First-principles data

| Compound | Symmetry | Case | Functional | Remark | Result | experimental value |
|---|---|---|---|---|---|---|
| S2Se2Sn3 | C2/m | for T = 300 K | r2SCAN+rVV10 | - | frequency ω at which the normalized cumulative κ_L of 100 nm grains reaches 50% 45 1/cm; frequency ω at which the normalized cumulative κ_L of 100 nm grains reaches 90% 145 1/cm | - |
| BaHSi2B2O8F | P1 | - | QSGW with the vertex | - | vertex-corrected QSGW band gap 8.61 eV; lowest direct QP bandgap (QSGW incl. vertex correction) 8.61 eV | - |
| Gd5O12Y3 | I212121 | for T = 600 K | r²SCAN | - | frequency ω at which the normalized cumulative κ_L of 100 nm grains reaches 50% 60 1/cm; frequency ω at which the normalized cumulative κ_L of 100 nm grains reaches 90% 120 1/cm | - |
| CaNpO6Sr2 | P21/c | - | r²SCAN | - | electron effective mass m* 14.00 m_e | - |
| CoInTiSe3 | P21/m | - | r²SCAN | - | average Bader volume of Co 13.1 Å3; average Bader volume of In 29.1 Å3; average Bader volume of Ti 9.9 Å3; average Bader volume of Se 28.5 Å3 | - |
| CGa2OSc6 | Fm-3m | - | r²SCAN | - | modulus of rigidity 86.5 GPa; elastic modulus 205 GPa; ν 0.19; density 4.26 g cm⁻³; bulk modulus under hydrostatic loading 109 GPa; A^U 0.03 | - |
| ordered MoTe0.5Se1.5 | P3m1 | - | phonons at Γ and the response to a field (r2SCAN+rVV10) | - | total (electronic + ionic) dielectric constant passed to AMSET 14.4; effective polar optical phonon energy ħω_po 31 meV | - |
| BaCaPd2P2 | P-3m1 | - | r²SCAN | - | T_lum (film thickness 10 nm) 55 %; hyperbolic bandwidth 0.79 eV; mean imaginary dielectric constant ε₂ due to interband transitions at wavelengths of 800 to 2500 nm 11 | - |
| scheelite-type O4VY | I41/a | substitutional Cl impurity at the O site | r2SCAN with HSE06 band edges | further charges may be stable | ZPL for capture of a valence-band hole (initial charge state 0) 2.92 eV; lattice reorganization energy λ (h⁺ capture, initial q = 0) 0.84 eV; avg. phonon energy (h⁺ capture at q = 0) 82 meV; lower bound on the Huang–Rhys factor S for hole capture in charge state 0 10.3; luminescence band maximum for radiative capture of a hole by the defect with charge 0 2.08 eV | - |
| BiTeS2 | C2 | - | rVV10 | - | atomic volume 30.6 A^3/atom | - |
| non-crystalline 51Ta2O5–49Al2O3 (mol%) | - | - | r2SCAN+rVV10 | a learned potential made the glass | density 5.857 g cm⁻³; Young's modulus E 98.729 GPa; mean cation coordination number 5.034; avg. bond length 1.887 Å; formation energy -3.083 eV per atom | - |
| I4/mmm Ba3In2O6(001) on Fd-3m Si(100) | - | - | r2SCAN+rVV10 with HSE06 band edges | - | VBO (Ba3In2O6 relative to Si) -1.34 eV; CBO (Ba3In2O6 relative to Si) -0.339 eV | - |
| ZnGaCr4S8 | F-43m | - | r2SCAN with spin–orbit coupling | - | spin magnetization μ₀M 0.57 T | - |
| cubic AsB | - | -1.5% strain applied along the [001] axis | HISS | - | atomic volume 13.3 A^3/atom | unstrained AsB (F-43m): volume 13.63 Å³/atom (diffraction) |
| Ca3LaSe4 | I4/mmm | - | r2SCAN+rVV10 | - | unscreened free-electron (Drude) plasma energy 3.25 eV; smallest eigenvalue of the unscreened plasma frequency tensor 3.00 eV; lowest bulk plasmon energy 1.34 eV; interband threshold energy E_ib 1.54 eV; photon-energy span of the clear window above the plasmon 0.20 eV; solar energy absorption of an opaque layer 71 % | - |
| Ca2B2SiO7 | P-421m | +2% uniaxial strain along [100] | r²SCAN | - | computed energy band gap 6.47 eV | - |